First-principles data

orthorhombic Mg₂Pd₂Ga (Immm) by HSE06 -> density of states within about 0.2 eV of the Fermi level 0.294 states/eV per atom
monoclinic Co₂Pd₂Pt₃ (C2/m) by r²SCAN -> magnetic moment 0.8 μB per atom
monoclinic Zr₆NbRh₂ (C2/m) by r²SCAN -> elastic constant (C11) 165 GPa, elastic constant (C12) 82.9 GPa, elastic constant (C13) 91.5 GPa, elastic constant (C22) 171 GPa, elastic constant (C23) 108 GPa, elastic constant (C33) 171 GPa
ReB2 on AlN(0001) by r2SCAN with HSE06 band edges (remark: this method failed its lab check) -> electron barrier 1.51 eV, hole barrier 4.10 eV
Mg8RuCu2 (Immm) by r²SCAN -> electrons per atom (filled shells, Ru 4d) 8.2, band centre from the Fermi level (filled shells, Ru 4d) -1.48 eV, electrons per atom (filled shells, Cu 3d) 9.9, band centre from the Fermi level (filled shells, Cu 3d) -3.17 eV
Sr2RhCu6Zn (C2/m) by r²SCAN -> mean Bader basin volume (Sr) 19.6 Å³, mean Bader basin volume (Rh) 24.8 Å³, mean Bader basin volume (Cu) 17.1 Å³, mean Bader basin volume (Zn) 18.7 Å³
trigonal Ta₃NbTi₂C₆ (P3m1) by HISS -> volume 11 Å³ per atom
tetragonal LaMg₈Al₄(411) slab (I4/mmm) by r²SCAN -> surface energy 0.9 J/m²
cubic GaAs(111)B on a rhombohedral InSe(0001) substrate by r2SCAN+rVV10 -> work of separation 0.342 J/m², shortest distance across 2.53 Å, interface dipole 0.555 eV
zinc-blende boron phosphide (F4̄3m) by PBEsol (remark: without LO-TO splitting) -> highest zone-center phonon 811 cm⁻¹; vs experimental value: highest zone-centre phonon = 794 cm⁻¹ (zinc blende, 300 K, Raman scattering)
orthorhombic LaHfBi₃ (Pbcm) by r2SCAN+rVV10 -> calculated band gap with spin-orbit coupling 0.00 eV
orthorhombic CeNiGa (Pnma) by r²SCAN -> formation energy -0.6 eV per atom
monoclinic Sn₃B₄O₉ (P2₁/c) by r²SCAN -> r2SCAN gap without the coupling 3.12 eV
tetragonal Ba₂ZnGa₃Ge₄ (P4̄m2) by r²SCAN -> colour CIELAB (L*) 79, colour CIELAB (a*) -1, colour CIELAB (b*) -3, colour CIELAB (C*) 3
tetragonal NbAs(001) on a rhombohedral LiTaO₃(112̄0) substrate by r2SCAN+rVV10 -> shortest distance across 2.14 Å
triclinic C₄H₁₃N₃NiO₆V₂ (P1̄) by r2SCAN+rVV10 -> electrons per atom (filled shells, N 2p) 4.0, band centre from the valence band top (filled shells, N 2p) -5.78 eV, electrons per atom (filled shells, H 1s) 0.6, band centre from the valence band top (filled shells, H 1s) -6.35 eV, electrons per atom (filled shells, Ni 3d) 8.3, band centre from the valence band top (filled shells, Ni 3d) -1.59 eV